Simulation summary

Co2Li5MnO8 (P1, #1) | r2SCAN+U | density of states effective mass for electrons 28 m_0 | CB effective density of states at 300 K 3.6e+21 cm⁻³ | energy offset of the next same-spin conduction band 0.27 eV | valence-band hole effective mass 10 m_0 | valence band DOS mass 13 m_0 | effective density of states in the valence band at 300 K 1.2e+21 cm⁻³
B2Fe5 (C2/c, #15) | DFT-PBEsol | ρ 7.728 g/cc | nearest-neighbor distance averaged over all atoms 2.038 Å | a-axis lattice constant 11.29 Å | lattice parameter b 4.402 Å | c-axis lattice parameter 5.246 Å | conventional-cell β 97.26 °
Pb2SSe (P4/mmm, #123) | SCAN | computed largest energy gap near the Fermi level 0.522 eV | computed ε(lowest unoccupied) − ε(highest occupied) 0.522 eV; vs measured: PbS0.5Se0.5 (alloy, Fm-3m): band gap = 0.33 eV (300 K)
BaSe2Te(001) surface (C2/c, #15), 7.2 Å thick layer | DFT-PBEsol | nearest-neighbor distance averaged over all atoms 2.712 Å | extent of the slab's atomic coordinates along the surface normal 6.497 Å | shortest interatomic contact 2.538 Å
WMoS4 (P-3m1), self-trapped hole | r2SCAN+rVV10 (remark: no self-trapped carrier was found) | self-trapping energy 0.00 eV
Cu3MnS4 (Pmn2_1, #31) | DFT-r2SCAN | Cu 3d partial density of states at the Fermi level per eV per Cu atom 0.34 | Mn 3d partial density of states at the Fermi level per eV per Mn atom 0.48 | S 3p partial density of states at the Fermi level per eV per S atom 0.43
Ca2InMg (P4/mmm, #123) | DFT-r2SCAN | closest Ca–In contact distance 3.36 Å | closest Ca–Mg contact distance 3.36 Å
CdTe/CdMgTe (Cd fraction 0.875) heterostructure, pseudomorphic on CdTe(001) | HSE06 + SOC | conduction band offset of Cd0.875Mg0.125Te with respect to CdTe 0.107 eV | valence band offset of CdTe with respect to Cd0.875Mg0.125Te 0.076 eV | computed band gap of CdTe 1.266 eV | computed band gap of Cd0.875Mg0.125Te 1.450 eV
Ca2IrP4Rh3 (P-4m2, #115) | DFT-r2SCAN | bandwidth of hyperbolic dispersion 0.00 eV | mean interband ε″ (800–2500 nm) 32
Co2Th (P4_332, #212) | DFT-r2SCAN | formation enthalpy 0.01 eV atom⁻¹
GaOTi3 (Cmcm, #63) | DFT-r2SCAN | ρλ figure of merit along the worst transport axis 33.6 ×10⁻¹⁶ Ω m²
GeRu2V2 (R-3m, #166) | DFT-r2SCAN | mean atoms-in-molecules (AIM) charge on V 0.89 e | mean atoms-in-molecules (AIM) charge on Ru -0.84 e | mean atoms-in-molecules (AIM) charge on Ge -0.11 e